## Ta3Sb in P4/mmm, tetragonal
r²SCAN results
energy above the hull (EAH): 101 meV per atom
cohesive energy E_c: 6.67 eV atom⁻¹
total DOS at the Fermi energy: 0.51 per eV per atom
bare Sommerfeld coefficient: 4.80 mJ/(mol K²)
calculated density: 14.74 g cm⁻³
heat of formation with spin-orbit effects included: -0.078 eV atom⁻¹
lab value: Ta3Sb (Pm-3n): Sommerfeld coefficient 4.28 mJ/(mol K²) (in a somewhat non-stoichiometric sample, from the heat capacity, on a sintered polycrystal)

## amorphous Ge31Te48Se21
r²SCAN+rVV10 results
remark: a learned potential made the glass
S_vib(300 K): 5.41 k_B per atom
ZPVE: 22.8 meV per atom

## Zr4ZnP in P4/mcc, tetragonal
r²SCAN results
energy above the hull (EAH): 53 meV per atom
cohesive energy E_c: 5.29 eV atom⁻¹
total DOS at the Fermi energy: 0.76 per eV per atom
bare Sommerfeld coefficient: 10.68 mJ/(mol K²)
calculated density: 6.63 g cm⁻³

## Ca2AuGa2 in C2/m
r²SCAN results
energy above the hull (EAH): 46 meV per atom
cohesive energy E_c: 3.31 eV atom⁻¹
total DOS at the Fermi energy: 0.58 per eV per atom
bare Sommerfeld coefficient: 6.80 mJ/(mol K²)
calculated density: 5.95 g cm⁻³
heat of formation with spin-orbit effects included: -0.668 eV atom⁻¹

## Sc3PdGa2 in P4/mmm, tetragonal
r²SCAN results
energy above the hull (EAH): 16 meV per atom
cohesive energy E_c: 4.39 eV atom⁻¹
total DOS at the Fermi energy: 0.37 per eV per atom
bare Sommerfeld coefficient: 5.28 mJ/(mol K²)
calculated density: 5.72 g cm⁻³

## TlI2Br6 in C2/c, monoclinic
r²SCAN+rVV10 results
energy above the hull (EAH): 52 meV per atom
cohesive energy E_c: 1.81 eV atom⁻¹
total DOS at the Fermi energy: 0.32 per eV per atom
bare Sommerfeld coefficient: 6.84 mJ/(mol K²)
calculated density: 4.86 g cm⁻³
heat of formation with spin-orbit effects included: -0.239 eV atom⁻¹

## CaYCu4Si4 in P4/mmm
first-order quasi-harmonic phonons in HSE06 (with r²SCAN's k-mesh correction) results
average linear thermal expansion coefficient at 300 K (HSE06): 12.9 ×10⁻⁶ K⁻¹
HSE06 mean CLTE, 300 K to 1000 K: 13.8 ×10⁻⁶ K⁻¹
HSE06-calculated mean Grüneisen constant at 300 K: 1.68
(∂P/∂T)_V at 300 K (HSE06): 3.95 MPa/K
HSE06 bulk modulus (Reuss average) at 300 K: 99.4 GPa
C_p(300 K) from HSE06: 232 J/(mol K)

## SrMg2BiSb in P3m1, trigonal
r²SCAN+rVV10 results
C_v(50 K): 50.0 J/(mol K)
C_v(100 K): 88.5 J/(mol K)
C_v(200 K): 113.0 J/(mol K)
C_v(298 K): 119.0 J/(mol K)
C_v(600 K): 123.5 J/(mol K)
C_v(1000 K): 124.0 J/(mol K)